Calculated properties

KV3O7 [#59]
functional: harmonic phonons (r²SCAN+U, with PBEsol+U's Born charges)
first phononic bandgap edge ratio f_upper/f_lower from r2SCAN+U (1 when there is no gap): 1.03
vibrational zero-point energy at the r2SCAN+U level: 72.4 meV per atom
phonon entropy at 298 K calculated with r²SCAN+U: 227 J/(mol K)
harmonic lattice specific heat at T = 298 K at the r²SCAN+U level: 202 J/(mol K)

pyrochlore Er2Ti2O7
functional: r2SCAN
50 K vibrational entropy: 31 J/(mol K)
100 K vibrational entropy: 76 J/(mol K)
200 K vibrational entropy: 167 J/(mol K)
298 K vibrational entropy: 244 J/(mol K)
600 K vibrational entropy: 410 J/(mol K)
1000 K vibrational entropy: 544 J/(mol K)
observed: standard entropy = 272 J/(mol K) (298.15 K, adiabatic calorimetry)

Ti2Mn4Zn3C3 [C2/c]
functional: r2SCAN
E_above_hull: 108 meV per atom
cohesive energy: 4.42 eV per atom
electronic density of states at the Fermi level N(EF): 0.33 per eV per atom
bare linear specific-heat coefficient γb: 9.2 mJ/(mol K²)
theoretical density: 6.31 g cm⁻³

Mn2TiSb [#225]
functional: r2SCAN
E_above_hull: 77 meV per atom
cohesive energy: 3.65 eV per atom
electronic density of states at the Fermi level N(EF): 0.31 per eV per atom
bare linear specific-heat coefficient γb: 2.92 mJ/(mol K²)
theoretical density: 7.22 g cm⁻³
formation energy with SOC: -0.222 eV per atom